Compound  Space group  System  observed  Theory  Remark  Result
FePt  Imma  -  FePt (tetraferroplatinum, P4/mmm): density = 15.07 g/cm³  DFT (r2SCAN)  -  density 14.98 g/cm³; energy above competing phases 14 meV/atom; cohesive energy 5.50 eV/atom; states at Fermi level 0.53 per eV per atom
Bi2HgO4  C2/m  -  -  r2SCAN+rVV10  -  electrons per atom (filled shells, Bi 6s) 1.7; band centre from the valence band top (filled shells, Bi 6s) -8.47 eV; electrons per atom (filled shells, Bi 6p) 1.4; band centre from the valence band top (filled shells, Bi 6p) -3.57 eV; electrons per atom (filled shells, Hg 5d) 9.7; band centre from the valence band top (filled shells, Hg 5d) -6.14 eV
Ba3PbBr4F4  P4mm  -  -  r2SCAN+rVV10  -  field gradient Vzz (Pb) 3.54 ×10²¹ V/m²; field gradient's asymmetry (Pb) 0.00
HfNbMn3Fe  P63mc  double counting: fixed, bands: r2scan, kelvin: 600  -  r2SCAN+DMFT at 600 K with a fixed double counting  -  magnetic ions' share of the states at the poorer edge of the gap by DMFT, taken as 0 if there is no gap or a wide band sets it 0.00 %
bixbyite In2O3  -  molybdenum–tin complex (Mo_In–Sn_In)  -  hybrid DFT (HSE06)  -  net spin moment (charge +4) 0 μB; net spin moment (charge +3) 1 μB; net spin moment (charge +2) 2 μB
corundum-type Cr2O3  -  -  volume = 9.64 Å³/atom (diffraction)  DFT (PBE)  -  volume 9.7 Å³ per atom
GdNi7O12  Im-3  -  -  r2SCAN+U  -  log moment slope with log volume 0.87; hydrostatic bulk modulus 205 GPa
Tl5SbSe4  C2/m  -  -  r2SCAN+rVV10  -  electrons per atom (filled shells, Se 4p) 4.5; band centre from the valence band top (filled shells, Se 4p) -2.52 eV
Ti4Ni3Pd  R-3m  -  -  DFT (r2SCAN)  -  site moments (Pd) 0.04 μB
W2N  P63/mmc  -  -  r2SCAN+rVV10  without scattering by electrons; metallic, and in good metals electrons carry most of the heat; the lattice part leaves out scattering by electrons, so may be too high  electronic thermal conductivity by Wiedemann Franz at 300 K (r2SCAN) 33.00 W/(m K); lattice thermal conductivity along a at 300 K by the Boltzmann equation in r2SCAN 169.25 W/(m K); lattice thermal conductivity along b at 300 K by the Boltzmann equation in r2SCAN 169.25 W/(m K); lattice thermal conductivity along c at 300 K by the Boltzmann equation in r2SCAN 48.64 W/(m K); mean lattice thermal conductivity with one isotope of each element at 300 K by the Boltzmann equation in r2SCAN 179.18 W/(m K); lattice thermal conductivity in its best direction at 300 K by the Boltzmann equation in r2SCAN 169.25 W/(m K)
Hf2O  P-31m  (0001) slab  -  r2SCAN+rVV10  -  work function 4.11 eV
CaNbVO6  P-31c  -  -  DFT (r2SCAN)  -  mean Bader charge (Ca) 1.68 e; mean Bader charge (Nb) 2.86 e; mean Bader charge (V) 2.38 e; mean Bader charge (O) -1.15 e
YMg2Pd3  P4/mmm  -  -  DFT (r2SCAN)  -  states at the Fermi level 0.42 per eV per atom
ZrCoNiZn  F-43m  +0.5% uniaxial strain along [111]  -  MS-B86bl  -  volume 13.7 Å³ per atom
Ca5Ge2N6  C2/c  conduction electrons  -  r2SCAN with spin–orbit coupling  -  highest power factor over relaxation time (300 K) 2.3 ×10¹⁰ W/(m K² s)
CrP4  Cc  -  -  DFT (r2SCAN)  -  mean Bader basin volume (Cr) 10.0 Å³; mean Bader basin volume (P) 17.1 Å³
amorphous GeTeSe8  -  -  -  r2SCAN+rVV10  a learned potential made the glass; this method failed its lab check; its conductivities tend to be low  Allen-Feldman thermal conductivity (100 K) 0.119 W/(m K); Allen-Feldman thermal conductivity (150 K) 0.124 W/(m K); Allen-Feldman thermal conductivity (200 K) 0.126 W/(m K); Allen-Feldman thermal conductivity (250 K) 0.127 W/(m K); Allen-Feldman thermal conductivity (400 K) 0.129 W/(m K); Allen-Feldman thermal conductivity (500 K) 0.129 W/(m K)
Li2(N2H4)(BH4)2  P212121  -  -  r2SCAN+rVV10  -  bulk modulus 16 GPa
Sr2AgAuO4  C2/m  -  -  DFT (PBEsol)  -  energy of formation -1.54 eV per atom
Ag2MgCl2Br2  Cmmm  -  -  hybrid DFT (HSE06)  doubtful  hole mass (harmonic mean over directions) 0.599 m_e
RbYTe2  P63/mmc  -  -  r2SCAN+rVV10  -  field gradient Vzz (Rb) -4.02 ×10²¹ V/m²; field gradient's asymmetry (Rb) 0.00; quadrupole coupling size (Rb) 13.0 MHz; highest NQR line (Rb) 6.49 MHz; field gradient Vzz (Y) 0.16 ×10²¹ V/m²; field gradient's asymmetry (Y) 0.00
YZrSb  P4/nmm  -  -  OFR2  -  density of states within about 0.2 eV of the Fermi level 0.886 states/eV per atom
V6IrGe  Pm-3  -  -  hybrid DFT (HSE06)  -  Poisson's ratio (Hill average) 0.301; longitudinal speed of sound in a polycrystal 6.529 km/s; transverse speed of sound in a polycrystal 3.485 km/s; elastic Debye temperature 490.7 K
Rb2Se2O7  C2/c  -  -  DFT (r2SCAN)  -  electron mass (at 2° from [101]) 0.61 m_e; electron mass (along b) 0.86 m_e; electron mass (at 25° from c) 0.87 m_e
NaAg2AlCl6  Fm-3m  -  -  DFT (PBEsol)  -  hole mass (harmonic mean over directions) 1.436 m_e
LaCeCu2O2Te2  P4mm  -  -  DFT (r2SCAN)  -  mean Bader basin volume (La) 19.9 Å³; mean Bader basin volume (Ce) 19.4 Å³; mean Bader basin volume (Cu) 14.7 Å³; mean Bader basin volume (O) 13.4 Å³; mean Bader basin volume (Te) 33.0 Å³
1T-TiS2  P-3m1  -  -  sX-LDA  -  computed smallest direct gap 1.091 eV
chalcopyrite AgGaSe2  -  -  formation enthalpy = -0.6203 eV/atom (298 K, EMF)  DFT (r2SCAN)  -  energy of formation -0.54 eV per atom
LiCu2BP2O8(OH)2  P212121  -  -  DFT (r2SCAN)  -  nearest neighbours (H–O) 0.98 Å; nearest neighbours (B–O) 1.46 Å; nearest neighbours (P–O) 1.53 Å; nearest neighbours (Cu–O) 1.91 Å; nearest neighbours (Li–O) 1.91 Å
InGaZnO4  P2/m  tin–vacancy complex (Sn_Ga–Vac_In), an ordered alloy  -  DFT (r2SCAN)  the host may rearrange around Sn_Ga–v_In(+1); Sn_Ga–v_In(-1) can rearrange into a lower defect; Sn_Ga–v_In can rearrange into a lower defect  transition level above valence band (+1/-1) 0.00 eV
Rb2BeSnTe4  Fddd  -  -  r2SCAN+rVV10  -  mean Bader charge (Rb) 0.82 e; mean Bader charge (Be) 1.53 e; mean Bader charge (Sn) 0.76 e; mean Bader charge (Te) -0.99 e
LiTiVO5  C2/c  -  -  DFT (r2SCAN)  -  computed band gap 2.69 eV